Cs3NaPb4 (Pmmn) was studied in DFT-r2SCAN, where its heat of formation equals -0.36 eV per atom. monoclinic Cs2Sn3S6 (C2/m) was studied in DFT-r2SCAN, where its heat of formation equals -0.79 eV per atom. Within DFT-PBEsol, InGaNAs (Pmm2) is found to have a heat of formation of -0.01 eV per atom. Within DFT-r2SCAN, tetragonal IrCuBe2 (P4/mmm) is found to have a heat of formation of -0.45 eV per atom. ReMoS2Se2 (P3m1) was studied in PBE+D3(BJ), where its heat of formation equals -0.54 eV per atom. rhombohedral K2MnNb6Cl18 (R-3) was studied in r2SCAN+U, where its heat of formation equals -1.67 eV per atom. Within DFT-PBEsol, Zr2Ir (I4/mcm) is found to have a heat of formation of -0.68 eV per atom. tetragonal KCaBi (P4/nmm) was studied in DFT-r2SCAN, where its heat of formation equals -0.88 eV per atom. trigonal AgZr3Se6 (P-31m) was studied in r2SCAN+rVV10, where its heat of formation equals -1.37 eV per atom. AsOBr (P21) was studied in r2SCAN+rVV10, where its heat of formation equals -0.93 eV per atom. tetragonal ZrGeAs (P4/nmm) was studied in DFT-r2SCAN, where its heat of formation equals -0.81 eV per atom. cubic YSn3Sb4 (Pm-3m) was studied in DFT-PBE, where its heat of formation equals -0.21 eV per atom. TlSe-type thallium indium selenide was studied in PET-OMAD-S (machine-learned potential), where its heat of formation equals -0.49 eV per atom. BaHgGe2Se6 (P1) was studied in DFT-PBE, where its heat of formation equals -0.64 eV per atom. tetragonal lithium yttrium fluoride (P4/nbm) was studied in r2SCAN0, where its heat of formation equals -4.14 eV per atom. Within PET-OMAD-S (machine-learned potential), tetragonal MgCd2Te3 (I-4m2) is found to have a heat of formation of -0.53 eV per atom. Hg2ZnS3 (P3m1) was studied in SevenNet-0 (machine-learned potential), where its heat of formation equals -0.32 eV per atom. Within DFT-r2SCAN, tetragonal LiCuAs (P4/nmm) is found to have a heat of formation of -0.44 eV per atom. rhombohedral NiCoFe4O8 (R3m) was studied in r2SCAN+U, where its heat of formation equals -1.53 eV per atom. Within r2SCANh, monoclinic Mg2ZnN2 (P21/m) is found to have a heat of formation of -0.57 eV per atom. trigonal Li2CuO3 (P3112) was studied in DFT-r2SCAN, where its heat of formation equals -1.29 eV per atom. Within DFT-r2SCAN, hexagonal Ti2Mn2SiC3 (P63/mmc) is found to have a heat of formation of -0.53 eV per atom. tetragonal HfZrTiN3 (I4mm) was studied in SevenNet-l3i5 (machine-learned potential), where its heat of formation equals -1.73 eV per atom. monoclinic K5Ti3O6F5 (P21) was studied in r2SCAN+rVV10, where its heat of formation equals -3.15 eV per atom. Within DFT-r2SCAN, Dy3Al3O8(CO3) (P63/mcm) (no spin) is found to have a heat of formation of -3.11 eV per atom. cubic RuPo2 (F-43m) was studied in r2SCAN+rVV10, where its heat of formation equals 0.05 eV per atom. hexagonal RbMgP (P63/mmc) was studied in DFT-PBE, where its heat of formation equals -0.50 eV per atom. Ti5MoCuGe (Pmm2) was studied in DFT-r2SCAN, where its heat of formation equals -0.24 eV per atom. Measurements on RhO2 (P42/mnm) find a formation enthalpy of -244.9 kJ/mol (powder, 298.15 K, solid-state EMF cell). Within DFT-PBE, tetragonal rhodium(IV) oxide (P42/mnm) is found to have a heat of formation of -0.73 eV per atom. rhombohedral Re5Os2B4 (R-3m) was studied in DFT-r2SCAN, where its heat of formation equals -0.04 eV per atom. As measured, MgO2H2 (P-3m1) has a formation enthalpy of -924.8 kJ/mol (298.15 K, assessed experimental reference value). Within vdW-DF-cx, tetragonal MgO2H2 (I41/amd) is found to have a heat of formation of -1.64 eV per atom. In the lab, HgS (phase not stated) shows a formation enthalpy of -58.2 kJ/mol (298 K). Within PET-OMAD-S (machine-learned potential), rock-salt HgS (Fm-3m) is found to have a heat of formation of -0.08 eV per atom.